First-principles data

r²SCAN+rVV10 run on ZrP2Se7 (space group Fddd) finished: m_e* = 1.40 m0
DFT (r2SCAN) run on Cr2As (space group P-62m) finished: shortest Cr–As bond length = 2.48 angstrom
r²SCAN with spin–orbit coupling run on Ba2HoSbO6 (space group Fm-3m), electron carriers finished: Seebeck coefficient at 600 K and a carrier concentration of 1e+18 cm⁻³ = -473 μV/K, Seebeck coefficient at 600 K and a carrier concentration of 1e+19 cm⁻³ = -279 μV/K, Seebeck coefficient at 600 K and a carrier concentration of 1e+20 cm⁻³ = -126 μV/K, Seebeck coefficient at 600 K and a carrier concentration of 1e+21 cm⁻³ = -71 μV/K
DFT (r2SCAN) run on Hf6SnBi (space group Pm-3) finished: DOS(E_F) = 1.20 per eV per atom
hybrid DFT (HSE06) run on Cs3V2Cl9 (space group P63/mmc) finished: high-frequency dielectric constant = 3.00, real part of the refractive index = 1.73, optical birefringence = 0.010, sub-bandgap reflectance = 0.072, α_e = 37.9 Å³ per formula unit
r²SCAN+rVV10 run on amorphous Si78La22 oxynitride with 35% N (remark: a learned potential made the glass) finished: specific heat capacity in the harmonic approximation at 500 K = 0.679 J/g·K, specific heat capacity in the harmonic approximation at 600 K = 0.720 J/g·K
DFT (r2SCAN) run on NdVGe3 (space group P63/mmc) finished: largest sphere-integrated spin magnetic moment (4f moments omitted) = 1.53 μB, average spin splitting in the highest 1 eV of occupied states = 0.042 eV, avg. spin splitting (CBM to CBM + 1 eV) = 0.056 eV, maximum current spin polarization = 0.0 %, relative energy of the lowest-lying non-altermagnetic spin structure (lowest altermagnet taken as zero) = 48 meV per magnetic atom
r²SCAN+rVV10 run on C8H4O4Zn (space group P21/c) finished: atomic volume = 10.3 Å3/atom
r²SCAN shifted to the HSE06 gap run on BaCa6O(PO4)4 (space group R-3m) finished: n_∞ = 1.68, high-frequency dielectric constant = 2.83, index of refraction at 589 nm = 1.70, long-wavelength birefringence = 0.006, birefringence (λ = 589 nm) = 0.006, Abbe no. = 67
hybrid DFT (HSE06) run on Li3SnF6 (space group R-3) finished: calculated minimum direct band gap = 4.45 eV, bandgap calculated with spin–orbit coupling (SOC) = 4.36 eV
HSE06 with spin–orbit coupling run on CdSSe (Se content 62.5%)/Cd0.6875Mg0.3125S0.75Te0.25 heterojunction grown on InP(001) finished: conduction-band offset (Cd0.6875Mg0.3125S0.75Te0.25 minus CdS0.375Se0.625) = 0.451 eV, valence-band offset (CdS0.375Se0.625 minus Cd0.6875Mg0.3125S0.75Te0.25) = -0.167 eV, calculated band gap E_g of CdS0.375Se0.625 = 1.550 eV, calculated band gap E_g of Cd0.6875Mg0.3125S0.75Te0.25 = 1.835 eV
DFT (r2SCAN) run on GaCr3TiSe8 (space group R3m) finished: in-plane (ab) hole effective mass = 1.7 m0, c-axis hole effective mass = 1.9 m0
r²SCAN+U run on ZnNiMnO(PO4)2 (space group Pnma) finished: atomic volume = 11.3 Å3/atom
DFT (r2SCAN) run on ScPd4In3 (space group I4/mmm) finished: interband contribution to ε_2 at 0.5 eV = 45, interband contribution to ε_2 at 0.75 eV = 31, interband contribution to ε_2 at 1 eV = 26, interband contribution to ε_2 at 1.25 eV = 24, interband contribution to ε_2 at 1.5 eV = 19, interband contribution to ε_2 at 2 eV = 14
PET-OMat-S (machine-learned potential) run on CaF2 (space group Fm-3m), +1.5% uniaxial strain along [110] finished: atomic volume = 14.1 Å3/atom; vs measured: unstrained CaF2 (Fm-3m): volume = 13.59 Å³/atom (diffraction)
r²SCAN+rVV10 run on melt-quenched amorphous 44.6Al2O3–33.9Y2O3–21.4ZrO2 (mol%) (remark: a learned potential made the glass) finished: average Born effective charge of Al = 2.76 e, average Born effective charge of O = -2.14 e, average Born effective charge of Y = 3.69 e, average Born effective charge of Zr = 4.62 e
r²SCAN+rVV10 run on AsTeSe3 (space group P21/m) finished: reflectivity (450 nm) = 54 %, reflectivity (550 nm) = 53 %, reflectivity (633 nm) = 55 %, reflectivity (650 nm) = 55 %
r²SCAN with spin–orbit coupling run on TiP-type HfP (space group P63/mmc), electron carriers (remark: The undoped crystal's own electrons and holes change the coefficient by 10 μV/K or more up to 10²¹ per cm³ at 300 K, up to 10²¹ at 600 K and up to 10²¹ at 900 K, and the second set's often at heavier doping and lower temperature too. Those values hang on the overlap, and on giving electrons and holes the same relaxation time. r2SCAN can close a real gap) finished: largest ratio of power factor to scattering time at 600 K = 16 ×10¹⁰ W/(m K² s), largest ratio of power factor to scattering time at 900 K = 24 ×10¹⁰ W/(m K² s)
DFT (r2SCAN) run on XA-type Fe2NiAl finished: net spin moment = 1.27 μB per atom; vs measured: saturation moment per atom = 1.115 μB (inverse Heusler, Hg2CuTi type, SQUID magnetometry)
DFT (PBEsol) run on HfFe4Cu (space group F-43m) finished: bulk modulus B = 187 GPa
DFT-LDA run on Pt2Cu3Ag3 (space group R-3m), superlattice with 1/1 periodicity finished: DOS within ~0.4 eV of E_F = 0.410 states/eV per atom
DFT (r2SCAN) run on VAs (space group Cmcm), (110) face, As termination above 2 V finished: V magnetic moment (topmost sites, within atomic spheres) = 1.65 μB
DFT (r2SCAN) run on Fe2Ru4GaAl (space group P4/mmm) finished: shortest Fe–Ru bond length = 2.57 angstrom, shortest Ru–Al bond length = 2.57 angstrom, shortest Ru–Ga bond length = 2.58 angstrom
hybrid DFT (HSE06) run on Na2MnSnI6 (space group R3) finished: calculated minimum direct band gap = 2.99 eV, bandgap calculated with spin–orbit coupling (SOC) = 2.80 eV
a learned potential run on melt-quenched amorphous 41.8Al2O3–58.2SiO2 (mol%) finished: mass density = 2.581 g/cm³, atomic number density ρ_0 = 76.859 atoms/nm³, cation coordination number (average) = 4.200
rVV10 run on ZrPt2S2Te4 (space group P3m1), at 1 GPa finished: lowest zone-centre optic mode frequency (negative when imaginary) = 27.54 1/cm
DFT (r2SCAN) run on NbRhPt2 (space group P4/mmm) finished: interband contribution to ε_2 at 3 eV = 41, interband contribution to ε_2 at 5 eV = 8.4
r²SCAN+SOC run on MgTaIr2 (space group I4/mmm) finished: E_f = -0.66 eV atom⁻¹
DFT (r2SCAN) run on Hf(Mn0.75Al0.25)2 (space group P63/mmc), random substitutional alloy finished: mean first-shell distance R for Hf–Mn pairs = 3.02 angstrom, mean first-shell distance R for Hf–Al pairs = 3.03 angstrom, average Mn–Mn nearest-neighbor distance = 2.58 angstrom, mean first-shell distance R for Mn–Al pairs = 2.62 angstrom, average Al–Al nearest-neighbor distance = 2.67 angstrom
DFT (r2SCAN) run on Sc4Ni3Zn (space group P4/mmm), (001) face, 2 Sc termination above 2 Ni and, on the other side, NiZn termination above 2 Sc finished: averaged surface energy E_surf = 1.63 J/m2, mean tensile surface stress averaged over in-plane directions = 1.4 N/m
DFT (r2SCAN) run on Ta4FeRh (space group P4/mcc) finished: DOS at E_F with SOC = 0.71 per eV per atom, cohesive energy per atom with spin-orbit coupling (SOC) = 6.83 eV atom⁻¹
DFT (r2SCAN) run on Ni3Cu13 (space group Amm2) finished: Ni 3d projected DOS at the Fermi level (states/eV per Ni atom) = 1.00, Cu 3d projected DOS at the Fermi level (states/eV per Cu atom) = 0.11